Computed values

Q: What does r²SCAN+rVV10 give for monoclinic PdSiSe3 in C2/m (evaluated at temperature T = 600 K)?
A: The cubic-to-harmonic force ratio in percent at classical thermal displacements is 23, the four-phonon percentage of the total scattering rate of heat-carrying phonons is 22 and the percentage of lattice thermal conductivity from wave-like tunnelling is 2.

Task: estimate the r²SCAN+rVV10 with HSE06 band edges result for a vertical ZrSe2/ZrS2 heterostructure of monolayers (remark: this method failed a lab check: barrier for holes).
Answer: valence band offset of ZrS2 with respect to ZrSe2 -0.988 eV

Q: What does r²SCAN give for orthorhombic In4Pd2Ba in Pnma?
A: The DOS at the Fermi level is 0.36 per eV per atom.

Task: estimate the r²SCAN result for ZnO(000-1) covered by MgEr.
Answer: interfacial energy -9.04 J/m2

Q: What does r²SCAN give for hexagonal GaCu2 in P-62m?
A: The wavelength at the reflectance minimum is 570 nm and the reflectivity at the bottom of the spectral dip is 53 %.

Task: estimate the r²SCAN result for Y2NbRh3 in R-3m.
Answer: ε_1 at 633 nm 0.63 and imaginary dielectric function ε_2(633 nm) 24

Task: estimate the r²SCAN + SOC result for SrHfO3 in Pnma.
Answer: r²SCAN energy gap with spin-orbit interaction 4.67 eV
Measurements on SrHfO3 (Pnma) find a band gap of 6.1 eV (film, spectroscopic ellipsometry).

Q: What does r²SCAN give for a (112) slab of tetragonal Sr2ZnWO6 (strontium zinc tungstate) in I4/m (2 O termination above O, from the bulk band edges)?
A: The surface electron affinity χ is 3.15 eV.

Task: estimate the r²SCAN with HSE06 band edges result for a N dopant on an O site in monoclinic In8Ba8O19 in Cm (crystallographic site 4b, atomic coordinates (0.22, 0.11, 0.26)).
Answer: no. of unpaired electrons for defect charge +1 0.00, no. of unpaired electrons for defect charge 0 1 and no. of unpaired electrons for defect charge -1 0.00

Q: What does LDA give for monoclinic AlInSc2N4 in Pm?
A: The effective mass of electrons is 0.26 m_0.

Task: estimate the GGA-PBEsol result for trigonal WTiCrN3 in P3m1.
Answer: D(E) averaged from about 0.2 eV below to about 0.2 eV above E_F 0.429 states/eV per atom, modulus of rigidity (Hill average) 220.8 GPa, aggregate Young's modulus Y (VRH) 545.6 GPa, elastic stiffness constant C11 646.6 GPa, elastic stiffness constant C12 180.0 GPa and elastic stiffness constant C13 170.3 GPa

Task: estimate the r²SCAN+U result for monoclinic PbCo2(HPO4)(PO4)(OH)·H2O in P2_1/m.
Answer: absolute value of the spin moment μ_S at the Co site (SOC included) 2.61 μ_B and total spin magnetic moment with spin-orbit coupling 3.00 μB per formula unit

Q: What does r²SCAN give for Sc4Ni2InGe4 in C2/m?
A: The absorption cross section per unit volume of a small sphere in water from 400 to 700 nm is 13 μm²/μm³ and the absorption cross section per unit volume of a small sphere in water from 700 to 1350 nm is 4.8 μm²/μm³.

Q: What does GGA-PBEsol give for V6Mn4CoPd in I4/mmm?
A: The D(E) averaged from about 0.4 eV below to about 0.4 eV above E_F is 0.898 states/eV per atom, the spin polarization around the Fermi energy is 4.00 %, the modulus of rigidity (Hill average) is 88.91 GPa, the aggregate Young's modulus Y (VRH) is 237.4 GPa, the largest normal-mode wavenumber at the simulation cell's Brillouin-zone center is 340.6 cm⁻¹ and the highest spin magnetic moment among all atomic sites is 0.938 μ_B.

Task: estimate the HSE result for monoclinic CuBa2Br6 in P2_1/c.
Answer: computed electronic band gap 2.07 eV

Q: What does r²SCAN with HSE06 band edges give for a Cl dopant on an O site in monoclinic TiAl4O8 in C2/m (most favourable growth environment for this defect, position 4i, (x, y, z) = (0.44, 0, 0.08)) (remark: further charges may be stable)?
A: The defect formation energy with E_F halfway between the VBM and CBM is -0.06 eV.

Q: What does r²SCAN with HSE06 band edges give for a Ge dopant on a B site in H-lanthanum borate (optimal growth conditions for forming the defect)?
A: The defect formation energy with E_F halfway between the VBM and CBM is 1.06 eV.

Q: What does r²SCAN give for hexagonal CuTiGe in P-62m?
A: The V/N is 14.4 Å³/atom.

Q: What does HSEsol give for triclinic SnCd31Se24S8 in P1?
A: The V/N is 27.3 Å³/atom.

Q: What does r²SCAN give for monoclinic Zr20Ge13 in P2/m?
A: The DOS at the Fermi level is 0.46 per eV per atom.

Q: What does r²SCAN give for hexagonal AlMg3 in P6_3/mmc?
A: The formation energy is 0.01 eV/atom.

Task: estimate the SevenNet-0 (machine-learned potential) result for orthorhombic AlAsO4 (aluminum arsenate) in Cmmm.
Answer: modulus of rigidity (Hill average) 132.7 GPa, aggregate Young's modulus Y (VRH) 325.7 GPa, ν (Hill average) 0.227, longitudinal acoustic velocity (polycrystalline average) 8.718 km/s, transverse acoustic velocity v_T in polycrystalline form 5.180 km/s and Debye temperature Θ_D from the average sound velocity 812.5 K

Q: What does r²SCAN+U+rVV10 give for K3Na3VCl8 in R-3m?
A: The Weiss temperature is -0.69 K.

Task: estimate the r²SCAN+U result for orthorhombic WHfMn2O8 in Cmmm.
Answer: hole eff. mass (b direction) 0.64 m_0, effective hole mass parallel to a 4.5 m_0 and c-axis hole mass m_h,c 4.7 m_0